AgBi<sub>2</sub>O<sub>8</sub>Ru (Cmmm, no. 65), at 300 K / r2SCAN (remark: metallic, and in good metals electrons carry most of the heat; the lattice part leaves out scattering by electrons, so may be too high) / κ<sub>lat</sub> (a axis): 9.4 W/m-K / κ<sub>L</sub>,b: 6.6 W/m-K / κ<sub>L</sub> along c: 7.2 W/m-K
AlCdF<sub>6</sub>Na (Pnma, no. 62), at 300 K / r2SCAN / κ<sub>lat</sub> (a axis): 1.4 W/m-K / κ<sub>L</sub>,b: 3.3 W/m-K / κ<sub>L</sub> along c: 1.5 W/m-K
Cr<sub>2</sub>Mn<sub>3</sub>O<sub>12</sub>Si<sub>3</sub> garnet, at 600 K / r²SCAN+U / phonon thermal conductivity (κ<sub>ph</sub>): 2.3 W/m-K / κ<sub>lat</sub> without phonon-isotope scattering: 2.4 W/m-K / lattice thermal conductivity κ<sub>L</sub> for 100 nm grains: 2.2 W/m-K / thermal diffusivity α (lattice only): 0.64 mm²/s / volumetric heat capacity at constant volume: 3.61 MJ/(m³ K) / mode-heat-capacity-weighted average anharmonic linewidth as a percentage of frequency: 5.3
indium(II) oxide (I4/mmm, no. 139), at 600 K / r2SCAN / phonon thermal conductivity (κ<sub>ph</sub>): 10 W/m-K / κ<sub>lat</sub> without phonon-isotope scattering: 10 W/m-K / lattice thermal conductivity κ<sub>L</sub> for 100 nm grains: 6.6 W/m-K / thermal diffusivity α (lattice only): 4.8 mm²/s / volumetric heat capacity at constant volume: 2.17 MJ/(m³ K) / mode-heat-capacity-weighted average anharmonic linewidth as a percentage of frequency: 4.2
Ba<sub>3</sub>HfO<sub>9</sub>Sn<sub>2</sub> (P-3m1, no. 164), at 600 K / r2SCAN / phonon thermal conductivity (κ<sub>ph</sub>): 3.7 W/m-K / κ<sub>lat</sub> without phonon-isotope scattering: 3.7 W/m-K / lattice thermal conductivity κ<sub>L</sub> for 100 nm grains: 3.0 W/m-K / thermal diffusivity α (lattice only): 1.3 mm²/s / volumetric heat capacity at constant volume: 2.75 MJ/(m³ K) / mode-heat-capacity-weighted average anharmonic linewidth as a percentage of frequency: 4.5
magnesium ditantalate (P321, no. 150), at 300 K / r2SCAN / phonon thermal conductivity (κ<sub>ph</sub>): 7.2 W/m-K / κ<sub>lat</sub> without phonon-isotope scattering: 7.3 W/m-K / lattice thermal conductivity κ<sub>L</sub> for 100 nm grains: 4.1 W/m-K / thermal diffusivity α (lattice only): 2.6 mm²/s / volumetric heat capacity at constant volume: 2.78 MJ/(m³ K) / mode-heat-capacity-weighted average anharmonic linewidth as a percentage of frequency: 1.6
Sr2MnAsO6 (I4/m), at 300 K / r²SCAN+U / κ<sub>lat</sub> (a axis): 6.0 W/m-K / κ<sub>L</sub>,b: 6.0 W/m-K / κ<sub>L</sub> along c: 3.9 W/m-K
beta-B2O3 (Cmc21), at 300 K / r2SCAN / phonon thermal conductivity (κ<sub>ph</sub>): 110 W/m-K / κ<sub>lat</sub> without phonon-isotope scattering: 110 W/m-K / lattice thermal conductivity κ<sub>L</sub> for 100 nm grains: 45 W/m-K / thermal diffusivity α (lattice only): 45 mm²/s / volumetric heat capacity at constant volume: 2.49 MJ/(m³ K) / mode-heat-capacity-weighted average anharmonic linewidth as a percentage of frequency: 0.35 [measured: B2O3 (amorphous): thermal conductivity = 0.58 W/(m K) (300 K)]
Bi<sub>4</sub>O<sub>11</sub>Ru<sub>2</sub> (P-1, no. 2), at 300 K / r2SCAN / phonon thermal conductivity (κ<sub>ph</sub>): 1.8 W/m-K / κ<sub>lat</sub> without phonon-isotope scattering: 1.8 W/m-K / lattice thermal conductivity κ<sub>L</sub> for 100 nm grains: 1.6 W/m-K / thermal diffusivity α (lattice only): 0.76 mm²/s / volumetric heat capacity at constant volume: 2.44 MJ/(m³ K) / mode-heat-capacity-weighted average anharmonic linewidth as a percentage of frequency: 4.2
CsMnSe<sub>3</sub>Sm (Cmcm, no. 63), at 600 K / r²SCAN+rVV10 / κ<sub>lat</sub> (a axis): 1.1 W/m-K / κ<sub>L</sub>,b: 0.33 W/m-K / κ<sub>L</sub> along c: 0.66 W/m-K
K3SbSeS3 (R3c), at 300 K / r²SCAN+rVV10 / κ<sub>lat</sub> (a axis): 0.38 W/m-K / κ<sub>L</sub>,b: 0.38 W/m-K / κ<sub>L</sub> along c: 0.47 W/m-K
Cs<sub>2</sub>K<sub>2</sub>O<sub>5</sub>Te (P4<sub>2</sub>/mnm, no. 136), at 300 K / r2SCAN / phonon thermal conductivity (κ<sub>ph</sub>): 0.78 W/m-K / κ<sub>lat</sub> without phonon-isotope scattering: 0.79 W/m-K / lattice thermal conductivity κ<sub>L</sub> for 100 nm grains: 0.71 W/m-K / thermal diffusivity α (lattice only): 0.45 mm²/s / volumetric heat capacity at constant volume: 1.74 MJ/(m³ K) / mode-heat-capacity-weighted average anharmonic linewidth as a percentage of frequency: 4.3
La<sub>2</sub>O<sub>6</sub>SrZr (R3, no. 146), at 300 K / r2SCAN / phonon thermal conductivity (κ<sub>ph</sub>): 4.6 W/m-K / κ<sub>lat</sub> without phonon-isotope scattering: 4.6 W/m-K / lattice thermal conductivity κ<sub>L</sub> for 100 nm grains: 2.7 W/m-K / thermal diffusivity α (lattice only): 2.1 mm²/s / volumetric heat capacity at constant volume: 2.17 MJ/(m³ K) / mode-heat-capacity-weighted average anharmonic linewidth as a percentage of frequency: 2.9
w-aluminium nitride, at 300 K / r2SCAN / κ<sub>lat</sub> (a axis): 350 W/m-K / κ<sub>L</sub>,b: 350 W/m-K / κ<sub>L</sub> along c: 310 W/m-K [measured: thermal conductivity = 285 W/(m K) (300 K), thermal conductivity = 2.5 W/(cm K) (wurtzite, single crystal, 300 K)]
Cl<sub>4</sub>MnNa<sub>2</sub> (Pbam, no. 55), at 300 K / r²SCAN+U / κ<sub>lat</sub> (a axis): 0.92 W/m-K / κ<sub>L</sub>,b: 0.92 W/m-K / κ<sub>L</sub> along c: 1.6 W/m-K
manganese(II) carbonate (P2/c, no. 13), at 300 K / r²SCAN+U / phonon thermal conductivity (κ<sub>ph</sub>): 4.1 W/m-K / κ<sub>lat</sub> without phonon-isotope scattering: 4.1 W/m-K / lattice thermal conductivity κ<sub>L</sub> for 100 nm grains: 3.3 W/m-K / thermal diffusivity α (lattice only): 1.7 mm²/s / volumetric heat capacity at constant volume: 2.46 MJ/(m³ K) / mode-heat-capacity-weighted average anharmonic linewidth as a percentage of frequency: 3.2 [measured: MnCO3 (R-3c): thermal conductivity = 3.85 W/(m K) (polycrystal, 97% dense, 304 K, measured on a machined disk)]
YBCO6.5 (Pmmm, no. 47), at 300 K / r2SCAN (remark: metallic, and in good metals electrons carry most of the heat; the lattice part leaves out scattering by electrons, so may be too high) / phonon thermal conductivity (κ<sub>ph</sub>): 2.6 W/m-K / κ<sub>lat</sub> without phonon-isotope scattering: 2.7 W/m-K / lattice thermal conductivity κ<sub>L</sub> for 100 nm grains: 2.3 W/m-K / thermal diffusivity α (lattice only): 1.0 mm²/s / volumetric heat capacity at constant volume: 2.54 MJ/(m³ K) / mode-heat-capacity-weighted average anharmonic linewidth as a percentage of frequency: 4.2
MnO<sub>4</sub>V (Imma, no. 74), at 600 K / r²SCAN+U / phonon thermal conductivity (κ<sub>ph</sub>): 6.0 W/m-K / κ<sub>lat</sub> without phonon-isotope scattering: 6.0 W/m-K / lattice thermal conductivity κ<sub>L</sub> for 100 nm grains: 5.0 W/m-K / thermal diffusivity α (lattice only): 1.7 mm²/s / volumetric heat capacity at constant volume: 3.57 MJ/(m³ K) / mode-heat-capacity-weighted average anharmonic linewidth as a percentage of frequency: 4.0
CaO<sub>8</sub>V<sub>2</sub>Zr (I-4m2, no. 119), at 600 K / r2SCAN / phonon thermal conductivity (κ<sub>ph</sub>): 3.1 W/m-K / κ<sub>lat</sub> without phonon-isotope scattering: 3.1 W/m-K / lattice thermal conductivity κ<sub>L</sub> for 100 nm grains: 2.9 W/m-K / thermal diffusivity α (lattice only): 1.0 mm²/s / volumetric heat capacity at constant volume: 2.98 MJ/(m³ K) / mode-heat-capacity-weighted average anharmonic linewidth as a percentage of frequency: 5.8
AgCuGa<sub>2</sub>O<sub>4</sub> (P-6m2, no. 187), at 300 K / r2SCAN / phonon thermal conductivity (κ<sub>ph</sub>): 23 W/m-K / κ<sub>lat</sub> without phonon-isotope scattering: 23 W/m-K / lattice thermal conductivity κ<sub>L</sub> for 100 nm grains: 13 W/m-K / thermal diffusivity α (lattice only): 8.0 mm²/s / volumetric heat capacity at constant volume: 2.84 MJ/(m³ K) / mode-heat-capacity-weighted average anharmonic linewidth as a percentage of frequency: 1.6
Ba2ZnSbN (P21/m), at 300 K / r²SCAN+rVV10 / phonon thermal conductivity (κ<sub>ph</sub>): 2.3 W/m-K / κ<sub>lat</sub> without phonon-isotope scattering: 2.3 W/m-K / lattice thermal conductivity κ<sub>L</sub> for 100 nm grains: 1.7 W/m-K / thermal diffusivity α (lattice only): 1.7 mm²/s / volumetric heat capacity at constant volume: 1.37 MJ/(m³ K) / mode-heat-capacity-weighted average anharmonic linewidth as a percentage of frequency: 2.4
GeHfNi<sub>2</sub>O<sub>6</sub> (R3, no. 146), at 300 K / r²SCAN+U / κ<sub>lat</sub> (a axis): 11 W/m-K / κ<sub>L</sub>,b: 11 W/m-K / κ<sub>L</sub> along c: 12 W/m-K
LaSc3S6 (P21/m), at 600 K / r2SCAN / κ<sub>lat</sub> (a axis): 1.1 W/m-K / κ<sub>L</sub>,b: 2.3 W/m-K / κ<sub>L</sub> along c: 1.6 W/m-K
Sr3Mo2N6 (Imm2), at 600 K / r2SCAN / κ<sub>lat</sub> (a axis): 4.8 W/m-K / κ<sub>L</sub>,b: 2.4 W/m-K / κ<sub>L</sub> along c: 2.6 W/m-K